First-principles data

1. Sr2LaAlO5 (P21/c): r2SCAN meta-GGA calculated energy band gap 4.4 eV
2. demicheleite-(I) (bismuth thioiodide): DFT-LDA calculated energy band gap 1.6 eV; vs observed: optical gap 1.56 eV (light polarised E parallel to c)
3. C5H12ClNO (P21/c): HSE06 hybrid DFT calculated energy band gap 5.9 eV
4. TlAlPo2 (I4/mcm), +1.5% biaxial strain in the (001) plane: DFT-LDA calculated energy band gap 0.2 eV
5. Li2PbSnS2Se2 (C2): DD-r2SCANH+SOC calculated energy band gap 2.2 eV
6. cubic perovskite RbUO3: HSE06 hybrid DFT calculated energy band gap 3.4 eV
7. Hf2SnSe5Te (Cm), sheet, 1 layer: MS-PBEl (remark: doubtful: the gap is so narrow that the bands may be crossed or inverted) calculated energy band gap 0.1 eV
8. Th2S3-type dititanium trioxide: DD-RSH-CAM calculated energy band gap 0.7 eV; vs observed: Ti2O3 (corundum, R-3c): band gap 0.2 eV (298 K)
9. NH4NaLi2(SO4)2 (C2): HSE06 hybrid DFT calculated energy band gap 7.2 eV
10. Ba2BiCoO5 (Pma2): r2SCAN+U calculated energy band gap 1.5 eV
11. Cd2Sn2SSe2Te (Pmm2), on the lattice of Sn2Pb2SSe2Te: r2SCAN+SOC calculated energy band gap 0.0 eV
12. Ra2GdMoO6 (I4/mmm): HSE06 hybrid DFT calculated energy band gap 1.2 eV
13. Co2Ni (Pnma): HSE06 hybrid DFT calculated energy band gap 0.0 eV
14. FeTaSe3 (P21/m): HSE06+D3(BJ) (remark: not the ground state) calculated energy band gap 0.0 eV
15. MnFeVO5 (Cmc21): r2SCAN+U calculated energy band gap 1.5 eV
16. KGa3 (I-4m2): HSE06 hybrid DFT calculated energy band gap 0.6 eV
17. SrCuF6 (P-1): r2SCAN meta-GGA calculated energy band gap 0.3 eV
18. Zr2TiCo2Si3 (Cmc21): DFT (PBEsol) calculated energy band gap 0.0 eV
19. aluminium monoxycarbide (R-3m), at 6 GPa: HSE06 hybrid DFT calculated energy band gap 1.9 eV
20. Ta5NbC3 (P31m): HSE06 hybrid DFT calculated energy band gap 0.0 eV
21. Sn2GeSi (P-4m2): AM05 calculated energy band gap 0.0 eV
22. KOsCl6 (R-3): HSE06 hybrid DFT calculated energy band gap 2.1 eV
23. Sr2AlNbO6 (Fm-3m): DFT (PBEsol) calculated energy band gap 3.0 eV
24. LaAgIn6 (P4/mmm): r2SCAN meta-GGA calculated energy band gap 0.0 eV
25. Sc3ZrCo4 (P4/mmm): r2SCAN meta-GGA calculated energy band gap 0.0 eV
26. Cd4PbTe5 (R3m): r2SCAN meta-GGA calculated energy band gap 1.3 eV
27. In2GaP3 (P3m1): PBEsol+D3(BJ) calculated energy band gap 0.7 eV
28. Ba2Bi2Si4O13 (C2/c): r2SCAN meta-GGA calculated energy band gap 4.5 eV
29. GaSBr (C2/m), on the lattice of AlSBr: DD-PBE0 calculated energy band gap 4.4 eV
30. YZnAsO (P4/nmm): GW (G₀W₀@r2SCAN) calculated energy band gap 2.1 eV; vs observed: band gap 1.9 eV (optical)
31. LiSrGdSe3 (C2/m): HSE06 hybrid DFT calculated energy band gap 2.0 eV
32. Rb3Mg2SnF9 (P-3m1): HSE06 hybrid DFT calculated energy band gap 5.6 eV